DFT-r2SCAN run on iron platinum (FePt) (I4₁/amd) finished: energy above hull = 63 meV/atom, cohesive energy = 5.45 eV/atom, states at Fermi level = 0.74 per eV per atom, unenhanced Sommerfeld coefficient = 3.48 mJ/(mol K²), density = 14.9 g/cm³, formation energy with spin-orbit coupling = -0.267 eV/atom; vs measured: FePt (P4/mmm): formation enthalpy = -45.9 kJ/mol; FePt (tetraferroplatinum, tetragonal, P4/mmm): density = 15.16 g/cm³
DFT-r2SCAN run on Ca₂AuZn₇ (P4̄m2) finished: energy above hull = 60 meV/atom, cohesive energy = 2.10 eV/atom, states at Fermi level = 0.45 per eV per atom, unenhanced Sommerfeld coefficient = 10.5 mJ/(mol K²), density = 6.50 g/cm³, formation energy with spin-orbit coupling = -0.314 eV/atom
DFT-r2SCAN run on Hf₄ZnC₂P (P6̄m2) finished: energy above hull = 98 meV/atom, cohesive energy = 6.60 eV/atom, states at Fermi level = 0.44 per eV per atom, unenhanced Sommerfeld coefficient = 8.24 mJ/(mol K²), density = 11 g/cm³, formation energy with spin-orbit coupling = -0.906 eV/atom
DFT-r2SCAN run on AgCuPdO₄ (Imma) finished: energy above hull = 39 meV/atom, cohesive energy = 3.64 eV/atom, states at Fermi level = 0.39 per eV per atom, unenhanced Sommerfeld coefficient = 6.37 mJ/(mol K²), density = 6.86 g/cm³
DFT-r2SCAN run on VNiGa2 (P4/mmm) finished: energy above hull = 40 meV/atom, cohesive energy = 4.08 eV/atom, states at Fermi level = 0.33 per eV per atom, unenhanced Sommerfeld coefficient = 3.12 mJ/(mol K²), density = 7.93 g/cm³
DFT-r2SCAN run on Mg₂Ag₃Zn (Cmmm) finished: energy above hull = 7 meV/atom, cohesive energy = 2.41 eV/atom, states at Fermi level = 0.24 per eV per atom, unenhanced Sommerfeld coefficient = 3.42 mJ/(mol K²), density = 7.08 g/cm³
DFT-r2SCAN run on CoRh₂Pt₈ (C2/m) finished: energy above hull = 7 meV/atom, cohesive energy = 5.61 eV/atom, states at Fermi level = 1.17 per eV per atom, unenhanced Sommerfeld coefficient = 30.2 mJ/(mol K²), density = 18.67 g/cm³, formation energy with spin-orbit coupling = -0.056 eV/atom
DFT-r2SCAN run on WFe₂Pt₉ (P4/mmm) finished: energy above hull = 25 meV/atom, cohesive energy = 5.98 eV/atom, states at Fermi level = 0.67 per eV per atom, unenhanced Sommerfeld coefficient = 18.8 mJ/(mol K²), density = 19.05 g/cm³, formation energy with spin-orbit coupling = -0.256 eV/atom
DFT-r2SCAN run on Sc₅CuAg₄ (P4/mmm) finished: energy above hull = 4 meV/atom, cohesive energy = 3.81 eV/atom, states at Fermi level = 0.68 per eV per atom, unenhanced Sommerfeld coefficient = 16.0 mJ/(mol K²), density = 6.19 g/cm³
DFT-r2SCAN run on Ti₃PdO (Pm3̄m) finished: energy above hull = 37 meV/atom, cohesive energy = 5.59 eV/atom, states at Fermi level = 0.76 per eV per atom, unenhanced Sommerfeld coefficient = 8.95 mJ/(mol K²), density = 6.49 g/cm³
DFT-r2SCAN run on Y2Ag3Si (Fmmm) finished: energy above hull = 87 meV/atom, cohesive energy = 3.98 eV/atom, states at Fermi level = 0.57 per eV per atom, unenhanced Sommerfeld coefficient = 8.10 mJ/(mol K²), density = 6.86 g/cm³
DFT-r2SCAN run on Ca₂Pt₃AuZn₄ (P4̄m2) finished: energy above hull = 48 meV/atom, cohesive energy = 3.76 eV/atom, states at Fermi level = 0.33 per eV per atom, unenhanced Sommerfeld coefficient = 7.7 mJ/(mol K²), density = 10.05 g/cm³, formation energy with spin-orbit coupling = -0.684 eV/atom
r²SCAN+rVV10 run on Cs₃Ag₂SrBr₉ (P3̄m1) finished: energy above hull = 56 meV/atom, cohesive energy = 3.04 eV/atom, states at Fermi level = 0.30 per eV per atom, unenhanced Sommerfeld coefficient = 10.5 mJ/(mol K²), density = 4.61 g/cm³
DFT-r2SCAN run on Mg2Ni3Ge (P63/mmc) finished: energy above hull = 0.0 meV/atom, cohesive energy = 3.89 eV/atom, states at Fermi level = 0.39 per eV per atom, unenhanced Sommerfeld coefficient = 5.58 mJ/(mol K²), density = 6.15 g/cm³
DFT-r2SCAN run on TiRh₂Cu (Pmmn) finished: energy above hull = 23 meV/atom, cohesive energy = 5.43 eV/atom, states at Fermi level = 0.78 per eV per atom, unenhanced Sommerfeld coefficient = 7.32 mJ/(mol K²), density = 9.72 g/cm³
DFT-r2SCAN run on Ni₅Pt₂Ga₂ (C2/m) finished: energy above hull = 81 meV/atom, cohesive energy = 4.74 eV/atom, states at Fermi level = 0.85 per eV per atom, unenhanced Sommerfeld coefficient = 18.00 mJ/(mol K²), density = 12.35 g/cm³, formation energy with spin-orbit coupling = -0.260 eV/atom
r²SCAN+rVV10 run on NaAg₃VSe₄ (P4̄3m) finished: energy above hull = 85 meV/atom, cohesive energy = 3.42 eV/atom, states at Fermi level = 0.39 per eV per atom, unenhanced Sommerfeld coefficient = 8.19 mJ/(mol K²), density = 5.01 g/cm³
DFT-r2SCAN run on Sm-type gadolinium metal (Gd) finished: energy above hull = 21 meV/atom, cohesive energy = 4.00 eV/atom, states at Fermi level = 0.75 per eV per atom, unenhanced Sommerfeld coefficient = 1.77 mJ/(mol K²), density = 7.61 g/cm³; vs measured: Gd (P63/mmc): cohesive energy = 95 kcal/mol; Gd (hcp, P63/mmc): density = 7.9 g/cm³; Gd (α, P63/mmc): Sommerfeld coefficient = 4.48 mJ/(mol K²)
DFT-r2SCAN run on ZnAlF₆ (R3̄) finished: energy above hull = 101 meV/atom, cohesive energy = 4.10 eV/atom, states at Fermi level = 0.96 per eV per atom, unenhanced Sommerfeld coefficient = 18.16 mJ/(mol K²), density = 3.89 g/cm³
DFT-r2SCAN run on Sc4RhZn2Al (R-3m) finished: energy above hull = 10 meV/atom, cohesive energy = 4.10 eV/atom, states at Fermi level = 0.54 per eV per atom, unenhanced Sommerfeld coefficient = 10.24 mJ/(mol K²), density = 5.03 g/cm³
DFT-r2SCAN run on Y₆Cu₅Ag (Cmmm) finished: energy above hull = 24 meV/atom, cohesive energy = 4.15 eV/atom, states at Fermi level = 0.54 per eV per atom, unenhanced Sommerfeld coefficient = 15.2 mJ/(mol K²), density = 6.23 g/cm³
DFT-r2SCAN run on NaFeCoAs₂ (I4̄m2) finished: energy above hull = 64 meV/atom, cohesive energy = 3.53 eV/atom, states at Fermi level = 0.13 per eV per atom, unenhanced Sommerfeld coefficient = 1.55 mJ/(mol K²), density = 5.22 g/cm³
r²SCAN+rVV10 run on KTl2UTe4 (P2/m) finished: energy above hull = 70 meV/atom, cohesive energy = 3.44 eV/atom, states at Fermi level = 0.52 per eV per atom, unenhanced Sommerfeld coefficient = 9.76 mJ/(mol K²), density = 6.89 g/cm³, formation energy with spin-orbit coupling = -0.707 eV/atom
DFT-r2SCAN run on K₃ThF₈ (Pm3̄m) finished: energy above hull = 69 meV/atom, cohesive energy = 4.66 eV/atom, states at Fermi level = 0.86 per eV per atom, unenhanced Sommerfeld coefficient = 24.4 mJ/(mol K²), density = 3.84 g/cm³, formation energy with spin-orbit coupling = -3.364 eV/atom
DFT-r2SCAN run on Ti₆VSb₂ (P6̄2m) finished: energy above hull = 63 meV/atom, cohesive energy = 4.54 eV/atom, states at Fermi level = 0.79 per eV per atom, unenhanced Sommerfeld coefficient = 16.83 mJ/(mol K²), density = 5.97 g/cm³, formation energy with spin-orbit coupling = -0.331 eV/atom
DFT-r2SCAN run on PrPdSn (Pnma) (remark: 4f levels left out) finished: energy above hull = 0.0 meV/atom, states at Fermi level = 0.65 per eV per atom, unenhanced Sommerfeld coefficient = 4.59 mJ/(mol K²), density = 8.48 g/cm³, formation energy with spin-orbit coupling = -0.950 eV/atom
DFT-r2SCAN run on ScMg3Zn4 (I4/mmm) finished: energy above hull = 49 meV/atom, cohesive energy = 2.06 eV/atom, states at Fermi level = 0.37 per eV per atom, unenhanced Sommerfeld coefficient = 7.04 mJ/(mol K²), density = 4.49 g/cm³
DFT-r2SCAN run on Mg₃RuPt₁₂ (P4/mmm) finished: energy above hull = 13 meV/atom, cohesive energy = 5.44 eV/atom, states at Fermi level = 0.80 per eV per atom, unenhanced Sommerfeld coefficient = 29.9 mJ/(mol K²), density = 17.24 g/cm³, formation energy with spin-orbit coupling = -0.445 eV/atom
r²SCAN+rVV10 run on La2PtTe (R-3m) finished: energy above hull = 34 meV/atom, cohesive energy = 5.78 eV/atom, states at Fermi level = 0.41 per eV per atom, unenhanced Sommerfeld coefficient = 3.84 mJ/(mol K²), density = 8.11 g/cm³, formation energy with spin-orbit coupling = -1.491 eV/atom
DFT-r2SCAN run on LaPdAuSi₂ (I4̄m2) finished: energy above hull = 0.0 meV/atom, cohesive energy = 4.99 eV/atom, states at Fermi level = 0.36 per eV per atom, unenhanced Sommerfeld coefficient = 4.20 mJ/(mol K²), density = 8.76 g/cm³, formation energy with spin-orbit coupling = -0.849 eV/atom
DFT-r2SCAN run on Mg6IrBi2 (P-62m) finished: energy above hull = 44 meV/atom, cohesive energy = 2.73 eV/atom, states at Fermi level = 0.49 per eV per atom, unenhanced Sommerfeld coefficient = 10.35 mJ/(mol K²), density = 6.11 g/cm³, formation energy with spin-orbit coupling = -0.282 eV/atom
DFT-r2SCAN run on SrLaIn (P6₃/mmc) finished: energy above hull = 0.0 meV/atom, cohesive energy = 3.21 eV/atom, states at Fermi level = 0.12 per eV per atom, unenhanced Sommerfeld coefficient = 0.81 mJ/(mol K²), density = 5.44 g/cm³